| Compound | Symmetry | experiment | Method | m_spin(Ni) [μ_B] |
|---|---|---|---|---|
| Ni3TeO6 | R3 | ordered moment = 1.93 μB (for Ni, taken as equal on the three Ni sites, at 1.5 K, by neutron diffraction, on a powder) | AM05 | 1.43 |